RbSbTeO6 in P312, No. 149
functional: DFT-r2SCAN
hole mass (in the ab plane): 6.7 m_e
hole mass (along c): 29 m_e

FePd3Au in C2/c, No. 15
functional: r2SCAN + SOC
magnetic anisotropy constant: 0.45 MJ/m³
magnetic hardness parameter: 1.19
bound on the energy product: 79 kJ/m³
spin magnetisation: 0.63 T

tetragonal barium carbide in I4/mmm, No. 139, free carriers (electrons)
functional: HSE06 + SOC
Seebeck coefficient at 300 K (doping 1e+18 per cm³): -481 μV/K
Seebeck coefficient at 300 K (doping 1e+19 per cm³): -285 μV/K
Seebeck coefficient at 300 K (doping 1e+20 per cm³): -113 μV/K
Seebeck coefficient at 300 K (doping 1e+21 per cm³): -28 μV/K

bismuth selenoiodide (BiSeI) in Pnma, No. 62
functional: DFT-PBE
remark: it relaxed far from the starting structure
volume: 38 Å³ per atom
measured: volume = 32.34 Å³/atom (293 K, diffraction)

CuAu-type In0.5Ga0.5P
functional: r2SCAN+rVV10
formation energy: -0.4 eV per atom

Lu3Pt in Pnma
functional: DFT-r2SCAN
net spin moment (with spin-orbit coupling): 0.24 μB per formula unit

Gd2Cu2O2SeS in P4mm
functional: DFT-r2SCAN
effective density of valence states at 300 K: 9.1e+19 per cm³
distance to the next valence band of its spin: 0.00 eV
distance to the valence top of the other spin: 0.00 eV

AlCrW2O8 in P2/c, No. 13
functional: r2SCAN+U
magnetic moment: 0.0 μB per atom

ordered Sn0.5Si2.5N4 in Pm, No. 6
functional: GFN1-xTB (tight binding)
theoretical band gap: 1.6 eV

Hf2NiSi2 in P4/mbm
functional: DFT-r2SCAN
mean interband ε2 from 800 to 2500 nm: 27

LiEuBi in Pnma
functional: r2SCAN+rVV10
electrons per atom (filled shells, Eu 5d): 1.5
electrons per atom (filled shells, Eu 4f): 6.9
band centre from the Fermi level (filled shells, Eu 4f): -0.34 eV
electrons per atom (filled shells, Bi 6s): 1.6
band centre from the Fermi level (filled shells, Bi 6s): -10.93 eV
electrons per atom (filled shells, Bi 6p): 4.1

calcium oxide (CaO)
functional: HSE06+BSE
binding energy of the lowest direct exciton: 0.480 eV
energy of the lowest bright exciton: 5.208 eV
refractive index at 589 nm with excitons: 2.018
measured: refractive index = 1.804 (long-wavelength limit, n infinity)

K3Cu2MnCl9 in P-3m1
functional: r2SCAN+U
theoretical whole band gap of the insulating spin: 4.01 eV

monoclinic iron phosphate
functional: r2SCAN+U
remark: without LO-TO splitting
highest zone-center phonon: 1206 cm⁻¹

IrPd2Zn5 in I4/mmm, No. 139
functional: DFT-r2SCAN
bulk modulus: 163 GPa

Zn0.1875Mg0.8125Se0.8125Te0.1875/In0.4375Al0.25Ga0.3125As0.25P0.125Sb0.625 on GaSb(110)
functional: HSE06 + SOC
hole barrier from the first layer into the second: -1.570 eV
theoretical first layer's gap: 2.580 eV
theoretical second layer's gap: 0.722 eV